* CsSbSe₂ (P2₁/c, monoclinic): PBE+D3 volume 35.1 Å³/atom [experiment: volume 35.65 Å³/atom (diffraction)]
* ScRuP (Pnma, orthorhombic): r²SCAN volume 15.0 Å³/atom
* TlSbF₆ (R-3m, rhombohedral): r²SCAN volume 16.7 Å³/atom
* Sn2Ge4SiC (Fmm2): vdW-DF2 volume 24.9 Å³/atom
* WV₂MoSe₈ (Cm, monoclinic), -0.8% (100) biaxial strain: rev-vdW-DF2 volume 19.8 Å³/atom
* TiTa2Ru5Al2 (P4/mmm): GGA-PBEsol volume 14.4 Å³/atom
* FeAuBrCl₃ (P1, triclinic): r2SCAN+U+rVV10 volume 26.5 Å³/atom
* Y4RuIr3 (P4/mmm): r²SCAN volume 19.8 Å³/atom
* Pd₂Ni₃Sn₂ (R-3m, rhombohedral): HISS+SOC volume 14.3 Å³/atom
* TcIrSi3 (Pna21): r²SCAN volume 14.0 Å³/atom
* Ba2MnO3 (P-3m1): r²SCAN volume 17.2 Å³/atom [experiment: Ba2MnO3 (Cc): volume 17.88 Å³/atom (diffraction)]
* MgZnPI (Pmm2, orthorhombic): LDA volume 26.8 Å³/atom
* Y₄Pt₃Ga (Pmm2, orthorhombic): r²SCAN volume 22.5 Å³/atom
* CaNi₃₅Zn₄₄ (P-1, triclinic): r²SCAN volume 12.0 Å³/atom
* Ca₄ZnO₅ (I4, tetragonal): r²SCAN volume 13.1 Å³/atom
* Cs₂RuBr₅Cl (I4mm, tetragonal): MACE-MPA-0 (machine-learned potential) volume 36.6 Å³/atom
* LaAu₂ZnGe₂ (P-3m1, trigonal): SevenNet-0 (machine-learned potential) (remark: doubtful: it relaxed to a cell whose proportions differ from the given one's by over 8%) volume 20.3 Å³/atom
* La2Ir3CuAl4 (P-4m2): r²SCAN volume 18.9 Å³/atom
* C9H14EuN3O10S3 (P-1): r2SCAN+rVV10 volume 10.2 Å³/atom
* half-Heusler TaPtGa: vdW-DF3-opt1 volume 18.1 Å³/atom
* RbMgZnF₆ (Imma, orthorhombic): r²SCAN volume 14.7 Å³/atom
* Ga₄In₃P₅As₂ (R3m, rhombohedral): PET-MAD-S 1.6 (machine-learned potential) volume 23.3 Å³/atom
* Pb₄SnSTe₄ (R-3m, rhombohedral), -1% (10-10) biaxial strain: r²SCAN volume 32.2 Å³/atom
* LuInSe2 (Amm2): SevenNet-0 (machine-learned potential) (remark: doubtful: it relaxed to a cell whose proportions differ from the given one's by over 8%) volume 24.5 Å³/atom